Calculated properties

With HSE06, we obtain for Ba2ZnAsN (P21/m) a theoretical band gap of 1.32 eV.
With HSE06, we obtain for In3GaO6 (R3) a theoretical band gap of 3.02 eV.
With HSE06+D3, we obtain for ScSbTe3 (R3m) a theoretical band gap of 0.42 eV.
Calculations on TaVSn2 (I4mm) with r2SCAN+SOC yield a theoretical band gap of 0.00 eV.
Calculations on IrCuZn (P3m1) with r2SCAN yield a theoretical band gap of 0.00 eV.
With LDA, we obtain for NaCaLaBr6 (P3) (-2.25% biaxial strain in the (11-20) plane, other dimensions held) a theoretical band gap of 3.20 eV.
Calculations on Ti4TaW3Al2 (P4mm) with HSE06 yield a theoretical band gap of 0.00 eV.
With r2SCAN, we obtain for BaSrCu2S3 (P21/m) a theoretical band gap of 1.49 eV.
With PBEsol+DMFT, we obtain for TiNb2WN4 (P3m1) a theoretical band gap of 0.00 eV.
Calculations on BeZn4Te5 (R3m) with PBE0+SOC yield a theoretical band gap of 2.85 eV.
Calculations on Zr7CN8 (P-1) with HSE06 yield a theoretical band gap of 0.91 eV.
With HSE06, we obtain for Rb2ThPuTe4 (P2/m) a theoretical band gap of 0.00 eV.
Calculations on Ag2OF2 (I-4m2) with HSE06 yield a theoretical band gap of 1.49 eV.
Calculations on FeRhSbO6 (P-31c) with HSE06 yield a theoretical band gap of 0.76 eV.
Calculations on Na2CaWF8 (Pmmm) with HSE06 yield a theoretical band gap of 3.29 eV.
With r2SCAN, we obtain for the (10-10) surface of Fe7Co2 (P-3m1) (13.7 Å film) a theoretical band gap of 0.00 eV.
With HSE06, we obtain for TlPS3 (Immm) a theoretical band gap of 2.73 eV.
With r2SCAN, we obtain for ZnCN2 (R-3m) a theoretical band gap of 2.53 eV. As measured, ZnCN2 (I-42d) has a band gap of 4.32 eV (indirect gap).
With r2SCAN, we obtain for Ca3Cu2In4 (C2/m) a theoretical band gap of 0.00 eV.
With PBEsol+DMFT, we obtain for Ca2Rh3As (R-3m) ((0001) in-plane biaxial strain of +1%, no out-of-plane cell relaxation) a theoretical band gap of 0.00 eV.
With DD-r2SCANH with spin-orbit coupling, we obtain for GaAl2Te3 (C2/m) a theoretical band gap of 2.41 eV.
Calculations on Cd3Zn3S5Se (P3m1) with B1WC yield a theoretical band gap of 2.16 eV.
With HSE06, we obtain for Rb3Ce2ThSe6 (C2/m) a theoretical band gap of 0.00 eV.
Calculations on Zn4TeSe2S (I-42m) with HSE06 yield a theoretical band gap of 2.41 eV.